Values from experiment

| formula | unit cell volume [Å³], measured |
|---|---|
| Na3N (Pm-3m, Z = 1, 293 K, diffraction) | 105.5 |
| ZrB2 (C32 (AlB2 type), P6/mmm, 3 atoms per cell) | 30.71 |
| Cs3LaN18 (P-1, Z = 2, diffraction) | 837.3 |
| Gd(Tl3Te2)3 (I4/m, Z = 2, polycrystal, powder X-ray diffraction) | 1025 |
| Cs(MnP)2 (I4/mmm, Z = 2, 10 K, X-ray powder diffraction) | 234.4 |
| Pd3Sn (Pm-3m, 4 atoms per cell, 297 K, X-ray diffraction) | 62.47 |
| CaH2 (Pnma, 12 atoms per cell, diffraction) | 143.8 |
| Co2TiSn (L2_1, Fm-3m, 16 atoms per cell) | 223.6 |
| As2Ir (P21/c, 12 atoms per cell, diffraction) | 208.1 |
| C7H14N4O5S (P1, 31 atoms per cell, 298 K, diffraction) | 270.1 |
| C5H3NO (P-1, Z = 4, 293 K, diffraction) | 446.7 |
| Gd2TeI2 (R-3m, hexagonal axes, Z = 3, X-ray powder diffraction) | 513.9 |
| Mn2BiO5 (Pbam, 32 atoms per cell, diffraction) | 371 |
| LaAlH6 (R-3m, hexagonal axes, 24 atoms per cell, powder, diffraction refinement) | 233.2 |
| Li12La11Ge16 (Immm, Z = 2, 296 K, diffraction) | 1678 |
| PuRh3 (Pm-3m, 4 atoms per cell, diffraction) | 66.04 |